{"compound": "SrMgCrP₂O₈", "space_group": "P1̄, No. 2", "system": "T = 600 K", "method": "r²SCAN+U", "κph ∥ a [W/(m·K)]": 1.3, "lattice thermal conductivity along the b axis [W/(m·K)]": 1.4, "κL,c [W/(m·K)]": 1.2}
{"compound": "Hg₃Bi₂S₂Cl₈", "space_group": "C2/m, No. 12", "method": "optB88-vdW", "V/N [Å^3/atom]": 27.2, "lab value": "volume = 26.40 Å³/atom (293 K, diffraction)"}
{"compound": "Mg₂Ca₆N", "space_group": "Fm3̄m, No. 225", "method": "PBEsol", "enthalpy of formation [eV/atom]": -0.33}
{"compound": "Zn₂PdCa₂", "space_group": "C2/c, No. 15", "method": "r2SCAN", "ωp [eV]": 3.53, "r.m.s. Fermi speed [×10⁵ m/s]": 4.63, "ρλ [×10⁻¹⁶ Ω m²]": 20.6, "smallest principal plasma frequency [eV]": 3.18, "maximum plasma frequency [eV]": 3.94, "figure of merit ρλ along the optimal transport axis [×10⁻¹⁶ Ω m²]": 18.4}
{"compound": "NiPtPdMn", "space_group": "Pmmm, No. 47", "system": "with the lattice vectors of MnCoPtNi", "method": "PBEsol", "remark": "doubtful", "net magnetic moment μ [μ_B/atom]": 1.06}
{"compound": "(210)-oriented pyrite-type SiN₂ surface", "system": "top layer a half-occupied layer of N, then a half-occupied layer of Si, a half-occupied layer of N, a half-occupied layer of N, a half-occupied layer of Si, a half-occupied layer of N and N, from the bulk band edges", "method": "r2SCAN", "surface electron affinity χ [eV]": 0.82}
{"compound": "Al₉Co₂Sr", "space_group": "Cmc2₁, No. 36", "method": "r2SCAN", "calculated band gap [eV]": 0.00, "lab value": "Al9Co2Sr (P6/mmm): band gap = 0 eV (a metal, no gap)"}
{"compound": "PtMnSi", "space_group": "P6̄m2, No. 187", "method": "r2SCAN", "ωp [eV]": 5.69, "r.m.s. Fermi speed [×10⁵ m/s]": 6.96, "ρλ [×10⁻¹⁶ Ω m²]": 11.8, "smallest principal plasma frequency [eV]": 5.43, "maximum plasma frequency [eV]": 6.17, "figure of merit ρλ along the optimal transport axis [×10⁻¹⁶ Ω m²]": 8.77}